When cubic Al4Co4La3 [I-43m] is calculated with r²SCAN, the states at the Fermi level per eV per atom of its element (La 5d) is 0.63, the states at the Fermi level per eV per atom of its element (La 4f) is 0.094, the states at the Fermi level per eV per atom of its element (Co 3d) is 0.79 and the states at the Fermi level per eV per atom of its element (Al 3p) is 0.43. We ran r²SCAN on the Mössbauer hyperfine parameters of 119Sn in orthorhombic CaCuSn2 [Cmcm] and found that its isomer shift against CaSnO3 or SnO2 (Sn) is 2.22 mm/s, its quadrupole splitting (Sn) is -1.09 mm/s, its field gradient Vzz (Sn) is 12.2 ×10²¹ V/m² and its field gradient's asymmetry (Sn) is 0.67. When cubic BiLa3 [Pm-3m] is calculated with r²SCAN+rVV10, the states at the Fermi level per eV per atom of its element (La 5d) is 1.29, the states at the Fermi level per eV per atom of its element (La 4f) is 0.14, the states at the Fermi level per eV per atom of its element (Bi 6s) is 0.012 and the states at the Fermi level per eV per atom of its element (Bi 6p) is 0.17. We ran r²SCAN with HSE06 band edges on nitrogen on the zinc site in cubic N12OP6Zn4 [I-43m] and found that its transition level above valence band (-1/-2) is 3.54 eV, its transition level below conduction band (-1/-2) is 1.09 eV, its transition level above valence band (-2/-3) is 4.62 eV and its transition level below conduction band (-2/-3) is 0.02 eV. We ran r²SCAN with hybrid band edges on the amorphous Al0.6Zr0.4O1.03N0.44/4H-SiC interface (remark: a learned potential made the glass; this method failed a lab check: barrier for electrons) and found that its electron barrier is 0.378 eV. When tetragonal MgRh3Ti2 [P4/mmm] is calculated with r²SCAN, the wavelength (dip in reflectance) is 520 nm and the reflectance (dip in reflectance) is 45 %. We ran r²SCAN+rVV10 on Al3Sc(111) on YAlO3(100) (orthorhombic perovskite structure) and found that its spacing is 2.08 Å. We ran r²SCAN on orthorhombic Ca2Ge3Ni4 [Cmce] and found that its nearest neighbours (Ni–Ge) is 2.38 Å and its nearest neighbours (Ca–Ni) is 2.77 Å. When monoclinic CuGa [C2/m] is calculated with r²SCAN, the electrons per atom (filled shells, Cu 3d) is 9.7, the band centre from the Fermi level (filled shells, Cu 3d) is -3.96 eV, the electrons per atom (filled shells, Ga 4s) is 1.2, the band centre from the Fermi level (filled shells, Ga 4s) is -6.89 eV, the electrons per atom (filled shells, Ga 4p) is 2.4 and the band centre from the Fermi level (filled shells, Ga 4p) is -4.22 eV. We ran r²SCAN on V5Fe2 [C2/m] and found that its nearest neighbours (V–Fe) is 2.52 Å. When orthorhombic AgRb2S4V [Fddd] is calculated with HSE06, the electronic permittivity is 4.11, the refractive index is 2.03, the birefringence is 0.319, the reflectance below the gap is 0.115 and the electronic polarisability is 26.7 Å³ per formula unit. We ran r²SCAN+rVV10 on monoclinic Cl6Hg3Se2Zr [P2_1/c] and found that its elastic constant (C46) is -5.1 GPa. We ran BLYP on cubic Cu3Pt [Pm-3m] (uniaxially strained by +3% along [110]) and found that its lowest optical phonon at the zone centre (negative if imaginary) is 102.2 cm⁻¹. We ran r²SCAN on tetragonal Au3Sc [I4/mmm] and found that its shear modulus is 38 GPa and its Young's modulus is 104 GPa. When rhombohedral S3Sb8 [R-3m] is calculated with optB86b-vdW, the density is 5.83 g/cm³ and the states at Fermi level is 0.06 per eV per atom. When the (010) face of MnP-type vanadium monosulfide (4.7 Å thick layer) is calculated with HSE06 (remark: doubtful), the surface ionization energy is 4.18 eV. When β-Ga2O3(100) with a Ca2N overlayer is calculated with r²SCAN with HSE06 band edges (remark: this method failed its lab check), the hole barrier is 4.16 eV. When the (01-12) face of rhombohedral BaO6PbScTa [R3m] is calculated with r²SCAN, the surface energy is 1.13 J/m2. When hexagonal AlHf2Ir3 [P6_3/mmc] is calculated with r²SCAN, the states at the Fermi level per eV per atom of its element (Hf 5d) is 0.71, the states at the Fermi level per eV per atom of its element (Ir 5d) is 0.46 and the states at the Fermi level per eV per atom of its element (Al 3p) is 0.48. When hexagonal Al3Ga2Hf3Ni [P-62m] is calculated with r²SCAN, the electrons per atom (filled shells, Hf 5d) is 3.1, the band centre from the Fermi level (filled shells, Hf 5d) is -2.65 eV, the electrons per atom (filled shells, Ni 3d) is 8.8, the band centre from the Fermi level (filled shells, Ni 3d) is -2.86 eV, the electrons per atom (filled shells, Ga 4s) is 1.0 and the band centre from the Fermi level (filled shells, Ga 4s) is -7.70 eV. We ran r²SCAN on dolomite-type B2O6SnSr and found that its rms displacement along one axis at 298 K (Sr) is 0.087 Å, its rms displacement along one axis at 298 K (Sn) is 0.066 Å, its rms displacement along one axis at 298 K (B) is 0.076 Å and its rms displacement along one axis at 298 K (O) is 0.091 Å. When tetragonal Si7Sn [P-4m2] (+2.4% (001) biaxial strain) is calculated with r²SCAN, the lowest optical phonon at the zone centre (negative if imaginary) is 86.29 cm⁻¹, the mean lattice thermal conductivity at 300 K is 46.88 W/(m K), the lattice thermal conductivity across the c axis at 300 K is 57.59 W/(m K), the lattice thermal conductivity along the c axis at 300 K is 25.47 W/(m K) and the mean lattice thermal conductivity at 300 K with a single isotope of each element is 51.20 W/(m K). When monoclinic HMgP [C2] is calculated with r²SCAN shifted to the HSE06 gap, the onset of direct absorption at 1 per μm is 3.32 eV, the theoretical onset above band gap is 0.47 eV, the onset of direct absorption at 10 per μm is 3.76 eV, the direct absorption at 589 nm is 0.00 per μm and the efficiency of an ideal solar cell 0.5 μm thick by direct absorption is 1.8 %. Measurements on CdSe (P63mc) find a refractive index of 2.6448 (at 800 nm, in the basal plane, 295 K, minimum deviation) and a refractive index of 2.44 (single crystal, at 10600 nm, along c, 293 K). We ran r²SCAN+rVV10 shifted to the HSE06 gap on wurtzite CdSe [P63mc] and found that its refractive index at 589 nm (across c) is 2.66 and its refractive index at 589 nm (along c) is 2.69.